## C16H23NO8 (P1, Z = 1, 100 K, diffraction)
Experimental results
volume of the conventional unit cell: 432.9 Å³

## NbB2 (AlB2 type, P6/mmm, 3 atoms per cell, X-ray diffraction)
Experimental results
volume of the conventional unit cell: 27.27 Å³

## LiFePO4 (olivine (triphylite), Pnma, Z = 4, 300 K, Pnma setting, powder XRD)
Experimental results
volume of the conventional unit cell: 292.6 Å³

## Pd3Y (ordered Cu3Au type, Pm-3m, 4 atoms per cell)
Experimental results
volume of the conventional unit cell: 67.72 Å³